Compound  Space group  System  experiment  Method  Remark  Result
Be4OS3  P-43m, No. 215  -  -  PBEsol  -  mean electronic relative permittivity 5.266; long-wavelength refractive index (mean over directions) 2.295; birefringence (extraordinary less ordinary index) 0.000
AlCdInO4  Imma, No. 74  -  -  AM05  -  mean electronic relative permittivity 4.358; long-wavelength refractive index (mean over directions) 2.088
BaGa2O4  Ama2, No. 40  -  -  PBEsol  -  mean electronic relative permittivity 3.513; long-wavelength refractive index (mean over directions) 1.874
LiRbS2Zn  C2/c, No. 15  +4.5% equibiaxial strain in (100), other strain components zero  -  r²SCAN+D4  -  mean electronic relative permittivity 3.920; long-wavelength refractive index (mean over directions) 1.980
Sr2CaSnTe2Se2  P2/m  +3.6% shear strain between [001] and [010]  -  PBEsol  -  mean electronic relative permittivity 7.944; long-wavelength refractive index (mean over directions) 2.818
Ca4GeTe5  I4/mmm  -  -  PBEsol  doubtful  mean electronic relative permittivity 12.50; long-wavelength refractive index (mean over directions) 3.535
hexagonal La2O3  P-3m1  +1.5% uniaxial strain along [11-20]  unstrained La2O3 (P-3m1): electronic permittivity 4 (from refractive index squared), refractive index 2.03 (at 589 nm, only one index listed)  r²SCAN+D3(BJ)-ATM  -  mean electronic relative permittivity 4.450; long-wavelength refractive index (mean over directions) 2.110
K2O4PbZn  P2/m, No. 10  -  -  EV93  -  mean electronic relative permittivity 3.988; long-wavelength refractive index (mean over directions) 1.997
Ca6ZrSe8  Fm-3m  -  -  r²SCAN+D3(BJ)-ATM  -  mean electronic relative permittivity 5.350; long-wavelength refractive index (mean over directions) 2.313; birefringence (extraordinary less ordinary index) 0.000
CaCl6GeNa2  R3, No. 146  -  -  LDA  -  mean electronic relative permittivity 3.350; long-wavelength refractive index (mean over directions) 1.830; birefringence (extraordinary less ordinary index) 0.008
AuBiO6Sr2  C2/m, No. 12  (010) in-plane biaxial strain of +1.6%  -  r²SCAN+D3(BJ)-ATM  -  mean electronic relative permittivity 4.953; long-wavelength refractive index (mean over directions) 2.226
ordered Hg0.2Zn0.8Te  I-4, No. 82  -  -  PBEsol  doubtful  mean electronic relative permittivity 10.20; long-wavelength refractive index (mean over directions) 3.193
ordered Zn0.5Cd0.5SiGeO5  C2, No. 5  -  -  AK13  -  mean electronic relative permittivity 3.268; long-wavelength refractive index (mean over directions) 1.808
Sr2ScO3Cl  P4/nmm  +3% uniaxial strain along [110], other dimensions held  -  r²SCAN+D3(BJ)-ATM  -  mean electronic relative permittivity 3.534; long-wavelength refractive index (mean over directions) 1.880
ordered Cs0.5K0.5AgO2  C2, No. 5  -  -  PBEsol  -  mean electronic relative permittivity 3.826; long-wavelength refractive index (mean over directions) 1.956
Ba2TlTaO6  Fm-3m  -  -  LDA  -  mean electronic relative permittivity 5.327; long-wavelength refractive index (mean over directions) 2.308; birefringence (extraordinary less ordinary index) 0.000
ordered AlP0.5Sb0.5  Pmc21, No. 26  +1.2% [001] uniaxial strain  -  PBEsol  doubtful  mean electronic relative permittivity 10.48; long-wavelength refractive index (mean over directions) 3.237
SrZnCdF6  P312  -  -  SOGGA  -  mean electronic relative permittivity 2.334; long-wavelength refractive index (mean over directions) 1.528; birefringence (extraordinary less ordinary index) -0.043
Br6Rb2Te  I4/m, No. 87  -  -  r²SCAN+D3(BJ)-ATM  -  mean electronic relative permittivity 3.735; long-wavelength refractive index (mean over directions) 1.933; birefringence (extraordinary less ordinary index) -0.008
CdLiNaO4Ti  I-4, No. 82  -  -  PBEsol+U  -  mean electronic relative permittivity 3.580; long-wavelength refractive index (mean over directions) 1.892; birefringence (extraordinary less ordinary index) 0.061
BiO8Sb3  C2, No. 5  (001) in-plane biaxial strain of +2%  -  r²SCAN+D4  -  mean electronic relative permittivity 4.909; long-wavelength refractive index (mean over directions) 2.216
Cs2O8PbSe2  R-3m, No. 166  -  -  PBEsol  -  mean electronic relative permittivity 3.386; long-wavelength refractive index (mean over directions) 1.840; birefringence (extraordinary less ordinary index) -0.084
SrCa2SSe2  Immm  -3.6% biaxial strain in the (001) plane, other dimensions held  -  r²SCAN+D3(BJ)  -  mean electronic relative permittivity 4.984; long-wavelength refractive index (mean over directions) 2.232
ordered K0.5Na0.5NbO3  R3m, No. 160  -  K0.5Na0.5NbO3 (alloy, Amm2): electronic permittivity 4.8 (99% dense, 295 K, oscillator fit to infrared reflectivity and THz spectra); K0.5Na0.5NbO3 (alloy, Amm2): refractive index 2.247 (film, at 670 nm, in the basal plane, 298 K, waveguide refractometry)  BLYP  -  mean electronic relative permittivity 5.279; long-wavelength refractive index (mean over directions) 2.298; birefringence (extraordinary less ordinary index) -0.111